Calculated properties

r2SCAN+rVV10 predicts that Pa$_{2}$N$_{3}$Cl [C2/m] has a heat capacity at constant volume (50 K) of 26.4 J/(mol K), a heat capacity at constant volume (100 K) of 60.6 J/(mol K), a heat capacity at constant volume (200 K) of 100.8 J/(mol K), a heat capacity at constant volume (298 K) of 121.2 J/(mol K), a heat capacity at constant volume (600 K) of 141.0 J/(mol K) and a heat capacity at constant volume (1000 K) of 146.4 J/(mol K). PBEsol+DMFT predicts that intermetallic La$_{2}$Co$_{2}$NiPt [Pmma] (Pmma order with 0% unlike pairs) has an electronic heat capacity coefficient of 33.744 mJ/(mol K²). r2SCAN gives intermetallic Ni$_{7}$RhPt$_{2}$ [P$\bar{1}$] an E$_{hull}$ of 23 meV/atom, a cohesive energy (E$_{coh}$) of 4.99 eV per atom, a Fermi-level density of states of 0.92 per eV per atom, an unrenormalized Sommerfeld coefficient γ$_{0}$ of 21.6 mJ/(mol K²), a density ρ of 12.42 g/cm³ and a formation energy with SOC of -0.049 eV per atom. PBEsol+DMFT gives VNi5 [P-62m] an electronic heat capacity coefficient of 23.196 mJ/(mol K²). PBEsol+DMFT predicts that strontium copper oxide (Sr$_{2}$CuO$_{3}$) [Immm] has an electronic heat capacity coefficient of 2.772 mJ/(mol K²). Experiment gives PbTe (Fm-3m) a cohesive energy of 465 kJ/mol (heats of formation), a density of 8.16 g/cm³ (300 K) and a formation enthalpy of -70.6 kJ/mol (at 298 K). r2SCAN+rVV10 predicts that B2 PbTe has an E$_{hull}$ of 253 meV/atom, a cohesive energy (E$_{coh}$) of 3.04 eV per atom, a Fermi-level density of states of 0.58 per eV per atom, an unrenormalized Sommerfeld coefficient γ$_{0}$ of 2.74 mJ/(mol K²), a density ρ of 8.95 g/cm³ and a formation energy with SOC of -0.165 eV per atom. r2SCAN gives Cu7Ag [C2/m] an E$_{hull}$ of 58 meV/atom, a cohesive energy (E$_{coh}$) of 3.71 eV per atom, a Fermi-level density of states of 0.28 per eV per atom, an unrenormalized Sommerfeld coefficient γ$_{0}$ of 5.36 mJ/(mol K²) and a density ρ of 9.39 g/cm³. r2SCAN predicts that intermetallic ScZrZn$_{4}$ [Immm] has an E$_{hull}$ of 17 meV/atom, a cohesive energy (E$_{coh}$) of 2.97 eV per atom, a Fermi-level density of states of 0.65 per eV per atom, an unrenormalized Sommerfeld coefficient γ$_{0}$ of 9.18 mJ/(mol K²) and a density ρ of 6.46 g/cm³.